Calculations on trigonal VSn₂S₄Se₂ (P-3m1, No. 164) with rev-vdW-DF2 yield a calculated band-gap energy of 0.00 eV.
With r²SCAN+rVV10, we obtain for hexagonal CsMgI₃ (P6₃/mmc, No. 194) a C11 of 30.4 GPa, a C12 of 9.9 GPa, a C13 of 5.2 GPa, a C33 of 36.3 GPa and a C44 of 0.8 GPa.
With r2SCAN, we obtain for Sc5Ag4Au (P4/mmm) a mean atoms-in-molecules (AIM) basin volume for Sc of 11.9 Å^3, a mean atoms-in-molecules (AIM) basin volume for Ag of 27.5 Å^3 and a mean atoms-in-molecules (AIM) basin volume for Au of 28.7 Å^3.
Calculations on tetragonal CrTe (P4₂/mmc, No. 131) with r2SCAN yield a formation energy from the elements of -0.20 eV per atom.
Calculations on the point defect Nb_Ti in orthorhombic La₂TiO₅ with DD-RSH-CAM yield an E(0/+1) - E_VBM of 4.94 eV, an E_CBM - E(0/+1) of 1.83 eV and an E(-1/0) - E_VBM of 5.71 eV.
Calculations on trigonal Sc₂In₃YP₆ (P3m1, No. 156) with SCAN yield a DOS within ~0.4 eV of E_F of 0.174 states/eV per atom.
Calculations on the point defect In_Cd in rhombohedral CdAl₄As₄Se (R3m, No. 160) (under the most favorable growth conditions for the defect) with r²SCAN with HSE06 band edges yield a defect formation energy ΔH_D,q (q = +1, E_F = E_V) of -0.84 eV and a defect formation energy ΔH_D,q (q = -1, E_F = E_V) of 3.09 eV.
Calculations on L12 LaPd₃ with r2SCAN yield a vib. free energy (50 K) of 19 meV atom⁻¹, a vib. free energy (100 K) of 13 meV atom⁻¹, a vib. free energy (200 K) of -14 meV atom⁻¹, a vib. free energy (298 K) of -53 meV atom⁻¹, a vib. free energy (600 K) of -217 meV atom⁻¹ and a vib. free energy (1000 K) of -494 meV atom⁻¹.
Calculations on C20H40CuN6O6 (P-1) with r²SCAN+rVV10 yield an electron density-of-states effective mass of 13 m_0, a conduction band effective density of states N_c at 300 K of 1.2e+21 cm⁻³, a spacing of the two lowest conduction bands in the spin channel of the CBM of 1.30 eV, an opposite-spin CB edge relative to the overall CB minimum of 1.31 eV, a hole mass of 49 m_0 and a m*_DOS,h of 10 m_0.
With SevenNet-0 (machine-learned potential), we obtain for monoclinic SrZrO₃ (C2/c, No. 15) a mean atomic volume of 16.1 Å³ per atom. In experiments on SrZrO3 (Pnma), the volume is 13.79 Å³/atom (diffraction).
With r²SCAN with HSE06 band edges, we obtain for the point defect Baᵢ in orthorhombic BaHfF₆ (Cmme, No. 67) (remark: further charges may be stable) a 0–0 transition energy for hole capture starting from charge state +1 of 7.71 eV, a Franck–Condon shift for hole capture at charge +1 of 1.44 eV, a mean energy of the phonons coupled to hole capture by a centre of charge +1 of 39 meV, a classical hole capture barrier from the configuration coordinate diagram (initial charge +1) of 6.79 eV, an emission peak energy for radiative hole capture in charge state +1 of 6.26 eV and an emission FWHM at 300 K for hole capture in charge state +1 of 0.70 eV.
With r2SCAN, we obtain for tetragonal PaAs₂ (P4/nmm, No. 129) a N(E_F) with SOC of 0.67 per eV per atom.
Calculations on the AlB2-type UB₂(10-10) surface with r2SCAN yield a surface energy per unit area of 2.91 J/m².
Calculations on the point defect Ni_Mg in rhombohedral Mg₃V₂O₈ (R-3m, No. 166) with r²SCAN with HSE06 band edges yield an E_ZPL (electron capture, initial charge +1) of 3.66 eV, a Franck–Condon shift for electron capture at charge +1 of 0.92 eV, an average phonon energy ⟨ħω⟩ for electron trapping at a defect of charge +1 of 79 meV, a lower bound to the Huang-Rhys S factor for electron capture at a centre in charge state +1 of 11.7 and a photoluminescence peak energy for radiative recombination of a conduction-band electron with the defect in charge state +1 of 2.74 eV.
With r2SCAN, we obtain for rhombohedral CaCuAu₄Zn₂ (R-3m, No. 166) a Ca 3d projected DOS at the Fermi level (states/eV per Ca atom) of 0.40, a Cu 3d projected DOS at the Fermi level (states/eV per Cu atom) of 0.098, an Au 5d projected DOS at the Fermi level (states/eV per Au atom) of 0.062 and a Zn 3d projected DOS at the Fermi level (states/eV per Zn atom) of 0.006.
Calculations on tetragonal CaScZn₂ (P4/mmm, No. 123) with r2SCAN yield a 400–700 nm absorption cross section per volume of a sphere in water in the small-particle limit of 18 μm²/μm³ and a 700–1350 nm absorption cross section per volume of a sphere in water in the small-particle limit of 11 μm²/μm³.
Calculations on tetragonal La₂RuAgC (P4/mmm, No. 123) with r2SCAN yield a shortest Ru–C bond length of 1.95 Å, a shortest La–C bond length of 2.68 Å and a shortest La–Ag bond length of 3.31 Å.
Calculations on La2ScTiO6 (P21/c) with r²SCAN+U yield a C44 of 90.9 GPa, a C55 of 71.9 GPa, a C66 of 54.7 GPa, a C15 of 11.2 GPa, a C25 of -16.1 GPa and a C35 of 4.4 GPa.
With r2SCAN, we obtain for tetragonal CeFe₂Si₂ (I4/mmm, No. 139) (remark: metallic, and in good metals electrons carry most of the heat) a B/G of 1.70, a longitudinal speed of sound of 5.77 km/s, a shear wave velocity of 3.32 km/s, a Debye sound velocity v_D of 3.68 km/s, a Debye temperature T_D of 431 K and a lower limit of lattice thermal conductivity of 1.1 W/m·K.
With r²SCAN+rVV10, we obtain for tetragonal Ir₂Ni₄In₂BC (I4/mmm, No. 139) a mean atomic volume of 12.4 Å³ per atom.
With PBEsol, we obtain for orthorhombic Ni₂CuTi₅ (Imm2, No. 44) a lowest ω_opt(Γ) (< 0 if imaginary) of 71.91 1/cm.
With HSE06, we obtain for the point defect Br_O in tetragonal WOBr₄ (I4, No. 79) an E(0/+1) - E_VBM of 1.54 eV and an E_CBM - E(0/+1) of 0.26 eV.
With r²SCAN+rVV10, we obtain for tetragonal CaSnSe₂ (P4/nmm, No. 129) an energy separation between the two highest valence bands of 0.07 eV.
With HSE06+BSE, we obtain for triclinic C₈H₁₄O₄ (P1, No. 1) (1.5 GPa) an E_b (lowest direct exciton) of 3.862 eV, a lowest optically allowed excitonic transition energy of 5.931 eV and a n at 589 nm including e–h interaction of 1.692.
With r2SCAN, we obtain for tetragonal HfRhIn₅ (P4/mmm, No. 123) a N(E_F) with SOC of 0.36 per eV per atom.
With r²SCAN with HSE06 band edges, we obtain for the point defect Coᵢ in monoclinic WO₃ (P2₁/c, No. 14) (remark: further charges may be stable) an E(-1/0) - E_VBM of 2.91 eV.
With HSE06, we obtain for SrRuSi3 (I4mm) a DOS within ~0.2 eV of E_F of 0.358 states/eV per atom.
Calculations on Ag4PdCu3 (C2/m) with SevenNet-0 (machine-learned potential) yield a mean atomic volume of 15.5 Å³ per atom.
Calculations on the weberite-type La₃NbO₇(110) surface (Pnma, No. 62) (terminated by half a layer of O, with O, O, 2 O, 2 O, 2 La, La₂Nb₂, 2 La, 2 O, 2 O, O, O, 2 O and O beneath, from the bulk band edges) with HSE06 yield a surface ionization potential (IP) of 6.82 eV.
Calculations on orthorhombic La₂Ag₂Sn (Immm, No. 71) with r2SCAN yield an electric field gradient V_zz at Sn of -7.67 ×10²¹ V/m² and an asymmetry parameter η of the Sn EFG tensor of 0.42.
Calculations on Mo4InC2As (P-6m2) (on the lattice of V4InC2As) with PBEsol+DMFT yield a maximum dynamically screened moment of a d shell in the paramagnetic state of 0.106 μ_B, a largest instantaneous d-electron local moment of 1.741 μ_B and a mass enhancement m*/m of 1.097.
Calculations on a nearest-neighbor V_N–C_N pair in beta-Si₃N₄ (P6₃/m, No. 176) with r2SCAN yield a metastable E(+1/+2) - E_VBM of 0.44 eV and a metastable E(0/+1) - E_VBM of 0.50 eV.